First-principles data

formula, symmetry, functional, calculated least direct gap [eV], calculated band gap with spin-orbit coupling [eV], experiment
BaZrN₂, P4/nmm, HSE06, 2.07, 2.01, "smallest direct gap = 1.99 eV (298 K, diffuse reflectance), band gap = 1.97 eV (polycrystal, optical absorption edge)"